First-principles data

[r2SCAN+rVV10] Cl2OSc2 (space group C2/m, No. 12): volume per atom = 19.6 A^3/atom
[r2SCAN] CdZr2 (space group I4/mmm, No. 139): volume per atom = 22.2 A^3/atom
[r2SCAN+rVV10] KO2Sm (space group P63/mmc, No. 194): volume per atom = 16.9 A^3/atom
[r2SCAN+rVV10] Tl5ScS4 (space group C2/m): volume per atom = 27.0 A^3/atom
[r2SCAN+rVV10] RePdP2 (space group P21/c): volume per atom = 14.6 A^3/atom
[r2SCAN+D3(BJ)] C12H8AuN5O3 (space group C2, No. 5): volume per atom = 11.2 A^3/atom
[r2SCAN] PtZnSi (space group Pnma): volume per atom = 15.8 A^3/atom
[LDA] In3SbTe4Zn (space group P1, No. 1): volume per atom = 32.6 A^3/atom
[LDA] Bi4Se3Te3 (space group R3m): volume per atom = 30.0 A^3/atom
[HISS] gallium arsenate (space group Cmmm, No. 65): volume per atom = 9.3 A^3/atom; vs experiment: GaAsO4 (P3121): volume = 13.61 Å³/atom (173 K, diffraction)
[r2SCAN] Pb7SSe5Te (space group R3m): volume per atom = 29.8 A^3/atom
[PBEsol] GaInN4Sc2 (space group Cmmm, No. 65): volume per atom = 11.1 A^3/atom
[r2SCAN] apatite-type As3FO12Sr5: volume per atom = 15.3 A^3/atom; vs experiment: volume = 15.22 Å³/atom (294 K, diffraction)
[r2SCAN] Mo2TaW3 (space group Cmm2, No. 35): volume per atom = 16.1 A^3/atom
[r2SCAN] In2Ir2PdSnY3 (space group Amm2, No. 38): volume per atom = 21.3 A^3/atom
[r2SCAN+rVV10] C16H11N4O3Re (space group P-1, No. 2): volume per atom = 10.4 A^3/atom